## SrMg$_2$S$_3$ (space group P$\bar{3}$m1), Sr vacancy (V$_{\mathrm{Sr}}$)
r2SCAN with HSE06 band edges results
remark: further charges may be stable
(+2/-2) level relative to the valence band maximum: 0.78 eV
(+2/-2) level's depth below the conduction band minimum: 2.76 eV

## Tb$_7$RhBr$_{12}$ (space group R$\bar{3}$)
r2SCAN+rVV10 results
nearest-neighbour bond length d(Tb–Rh): 2.65 Å
nearest-neighbour bond length d(Tb–Br): 2.83 Å

## HoAu$_3$ (space group Pmmn)
r²SCAN results
atomic volume: 19.5 Å3/atom
measured: volume 19.13 Å³/atom (diffraction)

## (21$\bar{3}$0)-oriented Nb$_5$Ge$_3$B surface (space group P6$_3$/mcm)
r²SCAN results
surface formation energy: 2.13 J/m^2